Reported measurements

As measured, C10H10Ru (Pnma, Z = 4, single crystal, 290 K, single-crystal X-ray diffraction) is found to have a cell volume of 816.4 Å³. BeF2 (I-43m, Z = 12, diffraction) was studied experimentally, and its cell volume equals 620.6 Å³. As measured, GeP (I4mm, 4 atoms per cell, powder, X-ray diffraction) is found to have a cell volume of 70.1 Å³. CaAgAs (P-62m, 9 atoms per cell, diffraction) was studied experimentally, and its cell volume equals 191.9 Å³. As measured, V (bcc, Im-3m, 2 atoms per cell, 298 K, average of selected determinations) is found to have a cell volume of 27.65 Å³. GaMo4Se8 (F-43m, 52 atoms per cell, diffraction) was studied experimentally, and its cell volume equals 1049 Å³. AmN (Fm-3m, Z = 4) was studied experimentally, and its cell volume equals 125 Å³. LiTeH12N4 (P-1, Z = 2, 123 K, diffraction) was studied experimentally, and its cell volume equals 372.1 Å³.